Calculated properties

[HISS] W-Pt compound WPt₃ (space group I4/mmm): atomic volume = 14.9 Å³ per atom
[HSE06 hybrid DFT] Ba-Sr-Hg compound BaSr₂Hg₄ (space group Immm): atomic volume = 33.9 Å³ per atom
[r2SCAN meta-GGA] Sr12MgZn6 (space group Im-3): atomic volume = 38.7 Å³ per atom
[r2SCAN+U] LiFe(SO₄)₂ (space group P2₁): atomic volume = 11.3 Å³ per atom
[PET-OMAD-S (machine-learned potential)] LiMgBN₂ (space group I4̄m2): atomic volume = 12.7 Å³ per atom
[TM] Pb₂SrCaTe₄ (lead strontium calcium telluride) (space group P2/m): atomic volume = 34.3 Å³ per atom
[r2SCAN meta-GGA] CaBiSc₂O₆ (calcium bismuth scandium oxide) (space group R3): atomic volume = 13.1 Å³ per atom
[r2SCAN meta-GGA] Sr₂BeP₂ (strontium beryllium phosphide) (space group Cmc2₁): atomic volume = 24.8 Å³ per atom
[HSE06 hybrid DFT] A15 V3Sn (space group Pm-3n), +1% biaxial strain in the (001) plane: atomic volume = 15.0 Å³ per atom [experimental value: unstrained V3Sn (Pm-3n): volume = 14.99 Å³/atom (diffraction)]
[r2SCAN meta-GGA] Y-Sc-Ni compound Y₂Sc₃Ni₃ (space group C2/m): atomic volume = 20.3 Å³ per atom
[r2SCAN meta-GGA] Mn₂Co₃Ge (manganese cobalt germanide) (space group P3̄m1): atomic volume = 11.5 Å³ per atom
[HSEsol] W-Pt compound W₃Pt (space group P2/m): atomic volume = 15.4 Å³ per atom
[vdW-DF3-opt2] WZrGe2 (space group P-6m2): atomic volume = 17.4 Å³ per atom
[DFT (PBEsol)] RaAs2O6 (space group P-31m): atomic volume = 14.1 Å³ per atom
[r2SCAN+rVV10] WSbBi (space group C2/m): atomic volume = 25.5 Å³ per atom
[r2SCAN meta-GGA] Bi2Re3O12 (space group I4/mmm): atomic volume = 13.1 Å³ per atom
[r2SCAN meta-GGA] Sr2CaF6 (space group Immm): atomic volume = 15.2 Å³ per atom
[r2SCAN+rVV10] Fe-Al compound Fe₃Al₄ (space group I4/mmm): atomic volume = 12.9 Å³ per atom
[r2SCAN+rVV10] Rb4La3UTe8 (space group R-3m): atomic volume = 40.1 Å³ per atom
[r2SCAN meta-GGA] tetragonal Cu₂CdGeSe₄, (100) plane strained biaxially by -3%: atomic volume = 22.6 Å³ per atom
[DFT (PBEsol)] AcOCl (space group P4/nmm): atomic volume = 20.8 Å³ per atom [experimental value: volume = 21.31 Å³/atom (diffraction)]
[DFT (PBEsol)] Li-Y-Pt-Pb compound LiYPtPb (space group F4̄3m): atomic volume = 19.1 Å³ per atom
[r2SCAN meta-GGA] Ag₂GaAlO₄ (silver gallium aluminum oxide) (space group P3̄m1): atomic volume = 11.5 Å³ per atom
[r2SCAN meta-GGA] V-Pd compound V₃Pd₄ (space group P6/mmm): atomic volume = 14.1 Å³ per atom